DFT results

With r2SCAN+rVV10, we obtain for C₂₀H₂₀Cl₂MnN₄O₂ [P-1, #2] an energy above the ground-state hull of 184 meV per atom, a cohesive energy per atom of 4.96 eV per atom and a theoretical density of 1.66 g/cm^3.
With r2SCAN+U+rVV10, we obtain for Rb₂CuHgCl₆ [I4/mmm, #139] a magnitude of the Cu quadrupole coupling constant of 58.2 MHz and a highest nuclear quadrupole resonance frequency of copper of 29.1 MHz.
With r2SCAN+rVV10, we obtain for MgNb2O4 [R3m] a bulk modulus of 118 GPa.
With r²SCAN, we obtain for Sr₅Pd₂ [C2/c, #15] a formation enthalpy of -0.40 eV per atom.
Calculations on Sr₃ScIrO₆ [R-3c, #167] with r²SCAN yield a bulk modulus of 125 GPa.
With DD-RSH-CAM, we obtain for NaSr₄B₃N₆ [Im-3m, #229] (lattice parameters set to NaBa₄B₃N₆ values) a calculated energy band gap of 3.55 eV.
With r2SCAN+rVV10, we obtain for C₁₄H₁₂Cl₂N₂O₂Os [C2/c, #15] an EFG tensor eigenvalue V_zz for N of -4.34 ×10²¹ V/m², a magnitude of the N quadrupole coupling constant of 2.15 MHz and a highest nuclear quadrupole resonance frequency of nitrogen of 1.74 MHz.
Calculations on YCrSb₃ [Pbcm, #57] with r²SCAN yield a largest spin magnetic moment in an atom-centered sphere of 3.15 μ_B and an energy of the lowest competing magnetic order relative to the lowest altermagnetic order of -65 meV per magnetic atom.
With r2SCAN+rVV10, we obtain for InAlS₃ [Cmc2₁, #36] (remark: without LO-TO splitting) a top zone-centre optical mode of 484 cm-1.
Calculations on C₄H₇ON [P-1, #2] with r2SCAN+rVV10 yield an electron DOS effective mass of 8.2 m_0, a CB effective density of states at room temperature of 5.9e+20 cm^-3, an energy separation to the next conduction band of 0.30 eV, an effective hole mass of 7.5 m_0, a valence band DOS mass of 9.1 m_0 and a hole effective density of states (Nv) at room temperature of 6.9e+20 cm^-3.
Calculations on the (01-12) surface of KIrF₆ (potassium hexafluoroiridate(V)) [R-3, #148] (outermost layer F, subsurface F) with r²SCAN yield a change in distance of the outermost F atoms from the slab midplane on relaxation of -0.06 angstrom.
Calculations on SrCuAu₄Sn₂ [R-3m, #166] with r²SCAN yield a shortest Cu–Au distance of 2.70 angstrom, a shortest Au–Sn distance of 2.71 angstrom and a shortest Sr–Au distance of 3.34 angstrom.
Calculations on Ti₆Ir₅Ga [C2/m, #12] with r²SCAN yield a single-crystal elastic constant C44 of 108 GPa, a single-crystal elastic constant C55 of 58.4 GPa, a single-crystal elastic constant C66 of 81.5 GPa, a single-crystal elastic constant C15 of 25.7 GPa, a single-crystal elastic constant C25 of 4.9 GPa and a single-crystal elastic constant C35 of -14.2 GPa.
With r²SCAN, we obtain for Rh₅Ir [Amm2, #38] a density of states at the Fermi energy including spin-orbit interaction of 1.48 per eV per atom and a binding energy per atom relative to free atoms (SOC included) of 5.41 eV per atom.
Calculations on Pt₂CuZn₃ [P-3m1, #164] with r²SCAN yield a ⟨q_Bader⟩(Pt) of -0.89 e, a ⟨q_Bader⟩(Cu) of 0.12 e and a ⟨q_Bader⟩(Zn) of 0.55 e.
With HSE06 + SOC, we obtain for mobile electrons in BaSrSn [Pnma, #62] a thermopower at 600 K for a doping level of 1e+18 cm⁻³ of -194 uV/K, a thermopower at 600 K for a doping level of 1e+19 cm⁻³ of -303 uV/K, a thermopower at 600 K for a doping level of 1e+20 cm⁻³ of -152 uV/K and a thermopower at 600 K for a doping level of 1e+21 cm⁻³ of -57 uV/K.
With r2SCAN+rVV10, we obtain for RbHg₂Se₂I [Cmcm, #63] an I 5p-band center vs. VBM (occupied states) of -0.80 eV.
With GGA-PBEsol, we obtain for IrCo₃Ag₃Cu [P-4m2, #115] a net magnetization of 0.76 μ_B/atom.
With r2SCAN+rVV10, we obtain for CdIn₂Se₄ (cadmium indium selenide) [I-42m, #121] an energy above the ground-state hull of 0.0 meV per atom, a cohesive energy per atom of 3.20 eV per atom and a theoretical density of 5.50 g/cm^3. Measurements on CdIn2Se4 (P-42m) find a density of 5.54 g/cm³ (direct experimental density, not x-ray).
With GAM, we obtain for ScCuSe₂ [P-42₁m, #113] (lattice parameters set to ScCuS₂ values) (remark: doubtful) a mean electronic dielectric constant ε_∞ of 12.77 and a n_avg (long-wavelength limit, mean over directions) of 3.573.
With r²SCAN, we obtain for VFeCu [Cmcm, #63] a reflectance at 450 nm of 51 %, a reflectance at 550 nm of 51 %, a reflectance at 633 nm of 53 % and a reflectance at 650 nm of 54 %.
With r2SCAN + SOC, we obtain for electrons in LiSr2Ge3 [Fmmm] (remark: The undoped crystal's own electrons and holes change the coefficient by 10 μV/K or more up to 10²¹ per cm³ at 300 K, up to 10²¹ at 600 K and up to 10²¹ at 900 K, and the second set's often at heavier doping and lower temperature too. Those values hang on the overlap, and on giving electrons and holes the same relaxation time. r2SCAN can close a real gap. HSE06 gives these bands no gap) a thermopower at room temperature for a doping level of 1e+18 cm⁻³ of -7 uV/K, a thermopower at room temperature for a doping level of 1e+19 cm⁻³ of -8 uV/K, a thermopower at room temperature for a doping level of 1e+20 cm⁻³ of -9 uV/K and a thermopower at room temperature for a doping level of 1e+21 cm⁻³ of -26 uV/K.
With r²SCAN, we obtain for orthorhombic barium hydride a V/N of 18.5 A^3/atom. As measured, it has a volume of 18.54 Å³/atom (diffraction).
Calculations on a film of Ag₂BaSnS₄(010) on Ag₃AsS₄(010) with r2SCAN+rVV10 yield an ideal work of separation of 0.356 J/m², a shortest film–substrate distance of 2.64 angstrom and an interface dipole potential of -0.0239 eV.